Computed values

compound & space group & functional & atomic volume [A^3/atom] & experiment \\
\hline
KGe (potassium monogermanide) & I4$_1$/acd & r²SCAN & 31 & KGe (P-43n): volume = 32.65 Å³/atom (296 K, diffraction) \\